- SrO2 (space group I4/mmm), temperature: 300: self-consistent phonons (a learned potential corrected by r2SCAN, on DFT's structure as the potential relaxed it when warm) lowest static frequency in the superlattice at 300 K by SCPH in a potential corrected to r2SCAN 59 cm⁻¹, static frequency of the softest mode that doubles the cell at 300 K by SCPH in a potential corrected to r2SCAN 62 cm⁻¹, static frequency of the lowest optical mode at Γ at 300 K by SCPH in a potential corrected to r2SCAN 110 cm⁻¹, anharmonicity σ, with zero-point motion, at 300 K by SCPH in a potential corrected to r2SCAN 0.39, volume at 300 K by SCPH in a potential corrected to r2SCAN 14.25 Å³ per atom, vibrational free energy at 300 K by SCPH in a potential corrected to r2SCAN 9.5 meV per atom; vs measured: volume 13.76 Å³/atom (diffraction)
- L21 AuCuZn₂, temperature: 300: self-consistent phonons (a learned potential corrected by r2SCAN, on DFT's structure as the potential relaxed it when warm) lowest static frequency in the superlattice at 300 K by SCPH in a potential corrected to r2SCAN -8 cm⁻¹, static frequency of the softest mode that doubles the cell at 300 K by SCPH in a potential corrected to r2SCAN 21 cm⁻¹, static frequency of the lowest optical mode at Γ at 300 K by SCPH in a potential corrected to r2SCAN 101 cm⁻¹, anharmonicity σ, with zero-point motion, at 300 K by SCPH in a potential corrected to r2SCAN 0.40, volume at 300 K by SCPH in a potential corrected to r2SCAN 14.41 Å³ per atom, vibrational free energy at 300 K by SCPH in a potential corrected to r2SCAN -54.1 meV per atom; vs measured: volume 14.26 Å³/atom (diffraction)
- HgMgO₂ (space group R3̄m, #166), temperature: 300: self-consistent phonons (a learned potential corrected by r2SCAN, on DFT's structure as the potential relaxed it when warm) lowest static frequency in the superlattice at 300 K by SCPH in a potential corrected to r2SCAN 45 cm⁻¹, static frequency of the softest mode that doubles the cell at 300 K by SCPH in a potential corrected to r2SCAN 45 cm⁻¹, static frequency of the lowest optical mode at Γ at 300 K by SCPH in a potential corrected to r2SCAN 131 cm⁻¹, static frequency of the lowest optical mode at Γ, if it's polar, at 300 K by SCPH in a potential corrected to r2SCAN 131 cm⁻¹, anharmonicity σ, with zero-point motion, at 300 K by SCPH in a potential corrected to r2SCAN 0.22, volume at 300 K by SCPH in a potential corrected to r2SCAN 13.51 Å³ per atom